Simulation summary

Ni5In3 (space group Cmmm), -1.6% biaxial strain in the (010) plane; DFT-r2SCAN; volume per atom: 14 A^3/atom
Ag$_3$Zn$_2$ (space group C2/m); DFT-PBEsol; volume per atom: 15 A^3/atom
BaCaPb$_2$Cl$_8$ (space group Pmmm); r²SCAN+rVV10; volume per atom: 28 A^3/atom
Co21Ga2B6 (space group Fm-3m); DFT-r2SCAN; volume per atom: 10 A^3/atom
TaNbCo$_4$ (space group P$\bar{3}$m1); DFT-r2SCAN; volume per atom: 13 A^3/atom
PtAu15 (space group P-6m2); DFT-r2SCAN; volume per atom: 17 A^3/atom
LaPd$_3$Ge (space group Cmcm); DFT-r2SCAN; volume per atom: 19 A^3/atom
PrAg8Al4 (space group I4/mmm); DFT-r2SCAN; volume per atom: 18 A^3/atom
TlScVCl$_6$ (space group P$\bar{3}$1c); r²SCAN+U+rVV10; volume per atom: 28 A^3/atom
MgPtGa (space group P$\bar{6}$2m); DFT-r2SCAN; volume per atom: 17 A^3/atom
Y$_3$ScO (space group Pm$\bar{3}$m); BEEF-vdW; volume per atom: 23 A^3/atom
Ti5NbIr6 (space group Immm); DFT-r2SCAN; volume per atom: 15 A^3/atom
ScRhCu$_2$ (space group P4/mmm); DFT-HSE06; volume per atom: 14 A^3/atom
K$_4$NiPdS$_4$ (space group C2/m); DFT-r2SCAN; volume per atom: 23 A^3/atom
Nb$_2$VO$_4$ (space group Pnnm); r²SCAN+U; volume per atom: 12 A^3/atom
Fe$_6$AlGe$_2$ (space group P$\bar{6}$2m); DFT-HSE06 (remark: doubtful: it relaxed to a cell whose proportions differ from the given one's by over 8%); volume per atom: 13 A^3/atom
KNp$_2$S$_4$ (space group P2/m); r²SCAN+rVV10; volume per atom: 30 A^3/atom
Sr$_3$NiO$_4$ (space group Pm$\bar{3}$m); DFT-HSE06 (remark: not the ground state); volume per atom: 15 A^3/atom
ReSi (space group P2$_1$3); revTPSS; volume per atom: 13 A^3/atom; vs lab value: volume = 13.61 Å³/atom (diffraction)
C16H12Cl3NO4 (space group P1); r²SCAN+rVV10; volume per atom: 11 A^3/atom
Ti$_3$Zn (space group Pm$\bar{3}$m); DFT-r2SCAN; volume per atom: 16 A^3/atom
Sr2Ta2O7 (space group Cmcm); DFT-r2SCAN; volume per atom: 14 A^3/atom; vs lab value: Sr2Ta2O7 (Cmc21): volume = 13.84 Å³/atom (diffraction)
Rh$_5$NiCu$_4$ (space group P3m1); DFT-r2SCAN; volume per atom: 13 A^3/atom
PbCd3Se3Te (space group Pmm2), -3% biaxial strain in the (010) plane; optPBE-vdW; volume per atom: 34 A^3/atom
CuIr$_3$O$_8$ (space group Cmmm); DFT-r2SCAN; volume per atom: 10 A^3/atom
YScCS (space group P6$_3$mc); DFT-r2SCAN; volume per atom: 17 A^3/atom
SrCa3Pt (space group Cm); DFT-r2SCAN; volume per atom: 35 A^3/atom
Fe$_2$Ni$_8$As (space group C2/m); DFT-r2SCAN; volume per atom: 11 A^3/atom
TiCuPt (space group P6$_3$/mmc); DFT (LDA); volume per atom: 14 A^3/atom
Cs$_5$AuPoO$_2$ (space group P4/mmm); r²SCAN+rVV10; volume per atom: 38 A^3/atom
Cs$_2$CoS$_2$F (space group P$\bar{3}$m1), +0.75% axial strain in the [0001] direction; PET-OMAD-S (machine-learned potential); volume per atom: 21 A^3/atom
BaSr$_5$Ca$_2$ (space group Pbam); DFT-r2SCAN; volume per atom: 54 A^3/atom